Calculations on Sc2AlN3 (Pmmn) with DFT-r2SCAN yield a cell length a of 3.060 Å, a length of lattice vector b of 4.424 Å and a lattice parameter c of 9.200 Å.
Calculations on α-triphosphorus pentanitride (C2/c, No. 15) (600 K) with DFT-r2SCAN yield a frequency ω at which the normalized cumulative κL of 100 nm grains reaches 50% of 224 cm⁻¹ and a frequency ω at which the normalized cumulative κL of 100 nm grains reaches 90% of 663 cm⁻¹.
With DFT-r2SCAN, we obtain for Au3 La1 Y1 (P4/nmm, No. 129) a calculated E_gap of 0.0 eV.
With DFT-HSE06, we obtain for Ga3 Pd1 Sr1 (I4mm, No. 107) a minimum optical phonon frequency ω_min at the Γ point (imaginary modes negative) of 78.36 cm⁻¹.
With r²SCAN with HSE06 band edges, we obtain for Zr2Ni on Si(110) (remark: this method failed its lab check) a φBn of 0.38 eV and a φBp of 0.74 eV.
With DFT-r2SCAN, we obtain for a Ru2 Sn1 Ta2 Te1(213) slab (I-42d, No. 122) (remark: may be polar) a specific surface energy of 2.0 J/m2.
With r²SCAN+DMFT at 600 K with a fixed double counting, paramagnetic, we obtain for Co1 Fe4 Ni3 (Im-3m, No. 229) (double counting: fixed, bands: r2scan, kelvin: 600) a PM-state E_gap (DMFT) of 0.0 eV, a largest PM-state long-lived site magnetic moment along one axis calculated with DMFT of 2.40 μ_B and a largest equal-time local moment ⟨m_z²⟩^(1/2) from dynamical mean-field theory (DMFT) of 2.67 μ_B.
Calculations on SnClF3 (I41/a) with DFT-r2SCAN yield a net magnetic moment μ of 0.0 Bohr magnetons per atom.
Calculations on Pb4Cd2O4BrCl3 (P1) (-0.75% biaxial strain in the (010) plane) with r²SCAN+rVV10 yield a longest O–neighbour distance in the first coordination sphere of 2.339 Å and a lattice strain Δd/d0 of the (010) planes of 0.722 %.
Calculations on AgRhBr4 (C2/m) with r²SCAN+rVV10 shifted to the HSE06 gap yield a calculated blueshift of the absorption onset from the bandgap of 0.61 eV, a direct absorption onset at α = 10 μm⁻¹ of 2.06 eV and an ideal solar cell efficiency η (thickness L = 0.5 μm, direct absorption) of 14.6 %.
With DFT-r2SCAN, we obtain for Rh2 Ru1 Sc3 (P4/mmm, No. 123) a partial DOS of Sc 3d states at EF per eV and Sc atom of 0.31, a partial DOS of Ru 4d states at EF per eV and Ru atom of 0.24 and a partial DOS of Rh 4d states at EF per eV and Rh atom of 0.22.
Calculations on Al3 Ca3 Ga8 (Immm, No. 71) with DFT-r2SCAN yield a reflectance at 450 nm of 67 %, a reflectance at 550 nm of 65 %, a reflectance at 633 nm of 64 % and a reflectance at 650 nm of 63 %.
With DFT-HSE06, we obtain for tetragonal double perovskite Sr2GaSbO6 a calculated direct gap Eg^dir of 3.24 eV, a calculated band gap in the presence of spin-orbit coupling of 3.23 eV and a calculated minimum direct band gap with spin-orbit coupling of 3.23 eV. Measurements on it find a band gap of 3.52 eV (powder, 295 K, diffuse reflectance).
With r²SCAN + SOC, we obtain for hexagonal antiperovskite Ba3BiN (remark: The undoped crystal's own electrons and holes change the coefficient by 10 μV/K or more up to 10¹⁸ per cm³ at 900 K, and the second set's often at heavier doping and lower temperature too. Those values hang on the gap, and on giving electrons and holes the same relaxation time. r2SCAN usually makes a gap too narrow. HSE06 gives these bands a gap of 0.99 eV) a Seebeck coefficient S of the undoped material at 600 K of 156 uV/K and a Seebeck coefficient S of the undoped material at 900 K of 84 uV/K.
Calculations on Y6MoO12 (R-3) with PET-MAD-S 1.6 (machine-learned potential) yield an average volume per atom of 13 Å³/atom.
Calculations on a H_i center in ordered Mg0.5Cd0.5Te (Pmn21, No. 31) with DFT-HSE06 yield a (-/+) charge transition level above the VBM of 1.28 eV and a (-/+) charge transition level below the CBM of 1.08 eV.
With DFT-PBEsol, we obtain for a S1 Sc2(10-10) slab (P63/mmc, No. 194) (5.9 Å thick layer) a specific surface energy of 1.2 J/m2.
With r²SCAN+rVV10, we obtain for Pm-3m NiAl(110) on Pm-3n W(110) a separation work of 4.64 J/m2, a shortest interatomic distance across the interface of 2.52 Å and a contact potential difference of 0.81 eV.
Calculations on a Co1 Pd1 Pt2(10-14) slab (R-3m, No. 166) with DFT-r2SCAN yield an electron work function of 5.3 eV.
With r²SCAN+rVV10, we obtain for In3 Nb1 Ti4 (P4/mmm, No. 123) a theoretical density of 7.13 g/cm3, an energy above the lowest-energy combination of other phases of -13 meV/atom, an energy of cohesion of 4.56 eV/atom and a DOS at the Fermi level of 0.41 per eV per atom.
Calculations on ThMn12-type YFe12 (I4/mmm) with DFT-r2SCAN yield a magnetisation μ0M of 2.07 T and an electron spin polarisation at εF of -57 %.
With DFT-r2SCAN, we obtain for Fr2MoCuI6 (Fm-3m) (at 1 GPa) (remark: not the ground state) a calculated E_gap of 0.6 eV.
Calculations on an As2 Ba1 Sr1 Zn1(010) slab (Cmc21, No. 36) (top layer Ba, then As, from the bulk band edges) with r²SCAN+rVV10 yield a surface electron affinity of 1.7 eV.
With GW (G₀W₀@r²SCAN), we obtain for chalcopyrite ZnSiSb2 a calculated E_gap of 1.2 eV.
Calculations on cubic Yb4As3 with r²SCAN+rVV10 yield an average volume per atom of 24 Å³/atom. In the lab, Yb4As3 (R3c) shows a volume of 24.48 Å³/atom (diffraction).
With DD-RSH-CAM, we obtain for a Mg_In center in indium(III) selenide (Imm2, No. 44) (remark: further charges may be stable) a (-/0) charge transition level above the VBM of 0.55 eV and a (-/0) charge transition level below the CBM of 0.90 eV.
Calculations on chromium diarsenide (C2/m, No. 12) with DFT-r2SCAN yield a net magnetic moment μ of 0.0 Bohr magnetons per atom.
With rMS-RPBEl, we obtain for Au4SnSb (P4mm) a DOS within ~0.4 eV of EF of 0.323 states/eV per atom.
Calculations on an antifluorite rubidium monoxide(110) slab (Fm-3m, No. 225) (top layer a half layer of Rb2O, then Rb2O) with r²SCAN+rVV10 yield an energy of occupied surface states above the valence band maximum of 0.17 eV, an energy of the lowest unoccupied surface state below the CBM of 0.85 eV and a tensile surface stress τ averaged over in-plane directions of 0.6 N/m.
With r²SCAN+rVV10, we obtain for Al2 Bi1 Se4 (P4/nnc, No. 126) (remark: without LO-TO splitting) a highest Γ-point phonon frequency of 449 cm⁻¹.
Calculations on a film of CsF(110) on CuInS2(101) with r²SCAN+rVV10 with HSE06 band edges yield a valence band step from CuInS2 to CsF of -3.09 eV and a conduction band step from CuInS2 to CsF of 3.07 eV.
Calculations on Bi2Se3(0001) deposited on ZnAl2S4(111) with r²SCAN+rVV10 yield a separation work of 0.59 J/m2, a shortest interatomic distance across the interface of 2.38 Å and an interface dipole potential of -0.64 eV.